r2SCAN gives ScAu6Zn6 [Immm] an electrons per atom (filled shells, Sc 3d) of 1.9, a band centre from the Fermi level (filled shells, Sc 3d) of -2.48 eV, an electrons per atom (filled shells, Au 5d) of 9.8, a band centre from the Fermi level (filled shells, Au 5d) of -4.92 eV, an electrons per atom (filled shells, Zn 3d) of 10 and a band centre from the Fermi level (filled shells, Zn 3d) of -7.87 eV.
r2SCAN gives Sr3YRhO6 [R-3c] a thermal expansion at 300 K (a) of 13.4 ppm/K, a thermal expansion at 300 K (b) of 13.4 ppm/K and a thermal expansion at 300 K (c) of 6.9 ppm/K.
r2SCAN gives Ni5Zn2Sb [I4/mmm] an electrons per atom (filled shells, Sb 5p) of 3.6 and a band centre from the Fermi level (filled shells, Sb 5p) of -5.26 eV.
r2SCAN+rVV10 predicts that Ag2BaSnS4(010) (I222) with a TaSb2(001) (C2/m) overlayer has a shortest distance across of 2.43 Å and an interface dipole of -1.31 eV.
r2SCAN predicts that Ce3Ga [Pm-3m] has an electrons per atom (filled shells, Ce 5d) of 2.3, a band centre from the Fermi level (filled shells, Ce 5d) of -1.30 eV, an electrons per atom (filled shells, Ce 4f) of 1.1, a band centre from the Fermi level (filled shells, Ce 4f) of -0.45 eV, an electrons per atom (filled shells, Ga 4s) of 1.1 and a band centre from the Fermi level (filled shells, Ga 4s) of -5.82 eV.
r2SCAN gives AcFeGe2 [Cmcm] a magnetic moment of 0.00 μB/atom.
r2SCAN+U gives MnSb2O6Te [C2/c] an electron effective mass of 0.84 m_e.
r2SCAN + spin-orbit coupling gives negative charge carriers (e⁻) in HZO [I41md] a Seebeck coefficient at 600 K (doping 1e+18 per cm³) of -790 μV/K, a Seebeck coefficient at 600 K (doping 1e+19 per cm³) of -592 μV/K, a Seebeck coefficient at 600 K (doping 1e+20 per cm³) of -394 μV/K and a Seebeck coefficient at 600 K (doping 1e+21 per cm³) of -202 μV/K.
r2SCAN gives Ca3MgCu3 [Cmcm] a bulk modulus of 42 GPa.
r2SCAN gives La5Ir2Ag [I4/mcm] a mean Bader charge (La) of 1.13 e, a mean Bader charge (Ir) of -2.04 e and a mean Bader charge (Ag) of -1.56 e.
r2SCAN predicts that the (0001) surface of SrRh2O6 [P-31m] (ending in half a plane of Sr over 3 O) has a surface energy of 0.90 J/m2.
r2SCAN predicts that GaAl2N3 [Imm2] (+1% biaxial strain in the (001) plane) has a calculated band gap of 3.78 eV. In experiments on GaAl2N3 (alloy, P63mc), the band gap is 4.87 eV (film, optical transmittance and reflectance).
SevenNet-0 (machine-learned potential) gives an Au substitutional on Mn in orthorhombic MnAl6 (1 in 4) a substitution energy of 0.37 eV.
r2SCAN predicts that HfVRu2 [Fm-3m] has a magnetic moment of 0.00 μB/atom.
r2SCAN+rVV10 gives SiAsTe3 [R-3] a rms displacement at 298 K (Si, c) of 0.163 Å, a rms displacement at 298 K (Si, perpendicular to c) of 0.112 Å, a rms displacement at 298 K (As, c) of 0.185 Å, a rms displacement at 298 K (As, perpendicular to c) of 0.137 Å, a rms displacement at 298 K (Te, c) of 0.160 Å and a rms displacement at 298 K (Te, perpendicular to c) of 0.118 Å.
r2SCAN gives MgIrIn [Fddd] a colour CIELAB (L*) of 69, a colour CIELAB (a*) of 1, a colour CIELAB (b*) of 1 and a colour CIELAB (C*) of 1.
SevenNet-l3i5 (machine-learned potential) gives Li2CdCoN2 [Cm] an elastic constant C44 of 18.12 GPa, a Poisson's ratio (Hill average) of 0.348, a longitudinal speed of sound in a polycrystal of 4.481 km/s, a transverse speed of sound in a polycrystal of 2.165 km/s and an elastic Debye temperature of 319.7 K.
r2SCAN gives SrZn2GaSi [Imm2] a states at the Fermi level of 0.20 per eV per atom.
HSE06 gives Cs2MnSnTe4(011) surface [Fddd] (top layer Cs, then Te, from the bulk band edges) a surface electron affinity of 2.71 eV.
HSE06 gives an Al substitutional on Sn in Mg9GaSn2 [P4/mmm] (1 in 8) a density of states within about 0.4 eV of the Fermi level of 0.333 states/eV per atom.
r2SCAN predicts that titanium aluminide [I41/amd] has a quadrupole coupling size (Al) of 6.49 MHz and a highest NQR line (Al) of 1.95 MHz.
r2SCAN+rVV10 predicts that RuAl2(111) (Fddd) with a KCl(110) (Fm-3m) overlayer has a work of separation of 0.47 J/m², a shortest distance across of 2.39 Å and an interface dipole of -2.07 eV.
PBEsol predicts that Nb3Pd [Pm-3n] has a formation energy of -0.17 eV/atom.
r2SCAN predicts that MgHgSi2As4 [I-4] (at 300 K) has a median free path (heat carriers) of 67 nm, a median speed (heat carriers) of 1.9 km/s and a median lifetime (heat carriers) of 31 ps.